{"compound": "rhombohedral Y2Fe17", "space_group": "#166", "method": "r²SCAN", "net magnetization [T]": 1.92, "DOS spin polarization at EF [%]": -47, "experiment": "saturation moment per atom = 1.768 μB (powder, 4.2 K, vibrating sample magnetometer)"}
{"compound": "hexagonal Y10Si3Sb3", "space_group": "#189", "method": "r²SCAN", "remark": "metallic, and in good metals electrons carry most of the heat", "Pugh's ratio B/G": 1.50, "longitudinal wave speed cL [km/s]": 5.10, "speed of sound (transverse waves) [km/s]": 3.03, "mean sound velocity vm [km/s]": 3.35, "characteristic Debye temperature Θ [K]": 336, "κph,min [W/(m K)]": 0.70}
{"compound": "rhombohedral K4ZnP2", "space_group": "#166", "method": "r2SCAN+rVV10 and r2SCAN", "electron polaron coupling constant α": 1.42, "polaron binding energy for electrons [meV]": 32, "polaron-renormalized electron effective mass [m_e]": 0.38, "αh": 5.27, "binding energy E_pol of a hole polaron [meV]": 127, "mean energy of the longitudinal polar phonons [meV]": 22}
{"compound": "rhombohedral ordered Ga0.25Al1.75O3", "space_group": "#148", "system": "(01-12) facet, terminated by a half-occupied layer of O over 4 O and GaAl3, from the bulk band edges", "method": "r²SCAN", "surface electron affinity χ [eV]": 2.58}
{"compound": "orthorhombic HfCrP", "space_group": "#62", "system": "(001) facet, 7.5 Å film", "method": "GGA-PBEsol", "calculated electronic band gap [eV]": 0.00}
{"compound": "tetragonal C4H12Cl2CuN20", "space_group": "#104", "method": "r2SCAN+rVV10", "net magnetization [T]": 0.030}
{"compound": "hexagonal ZrBr2 (zirconium dibromide)", "space_group": "#194", "system": "temperature: 900, bands: hse06, carriers: holes, doping: 19", "method": "AMSET without the carriers' screening of phonons (r2SCAN's bands fitted to HSE06's, with spin-orbit coupling)", "AMSET-predicted Seebeck coefficient α at nh = 10¹⁹ cm⁻³ and T = 900 K [uV/K]": 481, "maximum p-type power factor at 900 K from AMSET [μW/(cm K²)]": 50.9, "peak thermoelectric power factor (PF) for holes along the most favorable axis calculated with AMSET at 900 K [μW/(cm K²)]": 76.1, "p-type power factor anisotropy at 900 K (AMSET, best-axis peak over worst-axis value at the same doping)": 166.9, "maximum p-type thermoelectric figure of merit at 900 K (assumed κL)": 2.38}
{"compound": "monoclinic Sr2H3B5O11", "space_group": "#5", "method": "r²SCAN", "VB1–VB2 splitting [eV]": 0.03}
{"compound": "C2H7N3S2", "space_group": "P-1", "method": "r2SCAN+D3(BJ)", "remark": "doubtful: two programs disagree under rVV10", "harmonic mean of the directional hole effective masses [m_e]": 3.960}
{"compound": "Ba2Pd4CuGe3", "space_group": "P-4m2", "method": "r²SCAN", "mean Bader effective charge QB of Ba [e]": 1.27, "mean Bader effective charge QB of Pd [e]": -0.61, "mean Bader effective charge QB of Cu [e]": 0.02, "mean Bader effective charge QB of Ge [e]": -0.04}
{"compound": "cubic Y3Al3Cr2O12", "space_group": "#230", "method": "r2SCAN+U", "Nv at 300 K [cm^-3]": 2e+20, "valence-band separation Ev1 − Ev2 within the VBM spin channel [eV]": 0.00, "magnitude of the VBM offset between spin channels [eV]": 1.39}
{"compound": "orthorhombic Y3B", "space_group": "#62", "method": "r²SCAN", "magnetic moment [μB/atom]": 0.49}
{"compound": "orthorhombic SrPdScSe3", "space_group": "#63", "method": "r²SCAN", "magnitude of the Sc quadrupole coupling constant [MHz]": 5.77, "Sc NQR frequency ν_NQR (highest line) [MHz]": 1.19}
{"compound": "cubic La4Mn6O19", "space_group": "#197", "method": "r2SCAN+U", "principal EFG component Vzz at the La site [×10²¹ V/m²]": 3.84, "EFG asymmetry (La)": 0.00, "magnitude of the La quadrupole coupling constant [MHz]": 19.1, "La NQR frequency ν_NQR (highest line) [MHz]": 4.10, "principal EFG component Vzz at the Mn site [×10²¹ V/m²]": 1.62, "EFG asymmetry (Mn)": 0.51}
{"compound": "cubic Sc3Ir4Al8", "space_group": "#225", "method": "r²SCAN", "remark": "metallic, and in good metals electrons carry most of the heat", "Pugh's ratio B/G": 1.86, "longitudinal wave speed cL [km/s]": 5.89, "speed of sound (transverse waves) [km/s]": 3.30, "mean sound velocity vm [km/s]": 3.67, "characteristic Debye temperature Θ [K]": 437, "κph,min [W/(m K)]": 1.1}
{"compound": "TiNi2Ga/Ge (100) contact", "method": "r2SCAN with HSE06 band edges", "remark": "this method failed its lab check", "electron injection barrier [eV]": 0.30, "hole injection barrier [eV]": 0.35}
{"compound": "zinc-blende Ge0.5Si0.5", "system": "wavelength: 365", "method": "HSE06 with independent particles, at long wavelengths", "independent-particle refractive index n(λ → ∞) from the HSE06 band structure": 3.32, "long-wavelength birefringence in the independent-particle approximation with HSE06 bands": 0.000}
{"compound": "monoclinic Rb2TiCl2Br4", "space_group": "#12", "method": "r²SCAN", "lowest ω_opt(Γ) (< 0 if imaginary) [cm^-1]": 23.51, "mean high-frequency relative permittivity": 3.610, "mean long-wavelength refractive index": 1.900}
{"compound": "triclinic BaTi6O13 (barium hexatitanate)", "space_group": "#2", "method": "r²SCAN", "dν/dP of the highest-wavenumber mode [cm-1/GPa]": 3.5, "Grüneisen parameter of the highest-frequency mode": 0.56, "smallest Gruneisen parameter of phonon modes at 50 cm-1 and above": 0.42, "modulus of volume elasticity [GPa]": 136}
{"compound": "wurtzite gallium nitride", "space_group": "#186", "system": "cadmium-magnesium pair (CdGa–MgGa)", "method": "HSE06", "M_tot (q = 0) [μ_B]": 2, "M_tot (q = -1) [μ_B]": 1, "M_tot (q = -2) [μ_B]": 0}
{"compound": "Zn3ScGaO6", "space_group": "R3m", "method": "r²SCAN", "calculated minimum vertical gap between the valence and conduction bands [eV]": 2.14}
{"compound": "cubic Sm3Au3Bi4", "space_group": "#220", "system": "native bismuth interstitial (Bi_i)", "method": "r2SCAN+rVV10 with HSE06 band edges", "remark": "4f levels left out", "(2+/3+) triple donor level above the valence band [eV]": 0.35, "(2+/3+) triple donor level below the conduction band [eV]": 0.42, "(1+/2+) double donor level above the valence band [eV]": 0.40, "(1+/2+) double donor level below the conduction band [eV]": 0.37, "(0/1+) donor level above the valence band [eV]": 0.77, "(0/1+) donor level below the conduction band [eV]": 0.00}
{"compound": "monoclinic RbTa(PO4)2", "space_group": "#12", "method": "HSE06", "calculated electronic band gap [eV]": 5.09}
{"compound": "monoclinic RbMnInCl4", "space_group": "#11", "method": "r2SCAN+U+rVV10 shifted to the HSE06 gap", "long-wavelength index of refraction": 1.85, "high-frequency dielectric constant": 3.43, "RI at 589 nm": 1.92, "birefringence Δn at long wavelengths": 0.040, "birefringence value (Δn) at λ = 589 nm": 0.064, "Abbe coefficient": 16}